Calculated properties

With DFT-PBE, we obtain for Fe2P in P-62m a maximum local magnetic moment of 2.18 μ_B, a saturation magnetic polarisation J_s of 1.03 T, a magnitude of the spin polarisation P at the Fermi energy of 67 % and an energy by which FM order is favored over the best competing order of 13 meV per magnetic atom. As measured, it has an ordered moment of 0.92 μB (single crystal, for Fe, 77 K, polarized neutron diffraction at liquid-nitrogen temperature) and a net moment of 0.98 μB/atom (by magnetisation measurements, on a single crystal).